First-principles data

[optB86b-vdW] ZrS3 (zirconium trisulfide) (Cmcm): computed bandgap = 0.9 eV [experiment: ZrS3 (P21/m): band gap = 2.0 eV (roughly, at an unstated temperature)]
[r²SCAN] ordered LiIn0.5Al0.5Se0.5S1.5 (P1), (001)-plane biaxial strain: -0.8%: computed bandgap = 3.2 eV